Computed values

crystal & symmetry & system & observed & method & volume per atom [Å³ per atom] \\
\hline
Mg1 Sc2 & I4/mmm & - & - & r2SCAN & 24.1 \\
As2 Cd1 Te5 Tl2 & P3m1 & - & - & r2SCAN & 32.0 \\
Li3 Nd1 Sb2 & P$\bar{3}$m1 & - & - & r2SCAN & 22.4 \\
rock-salt PbTe & - & +1.5% (001) biaxial strain & unstrained PbTe (Fm-3m): volume 33.73 Å³/atom (diffraction) & GFN1-xTB (tight binding) & 31.2 \\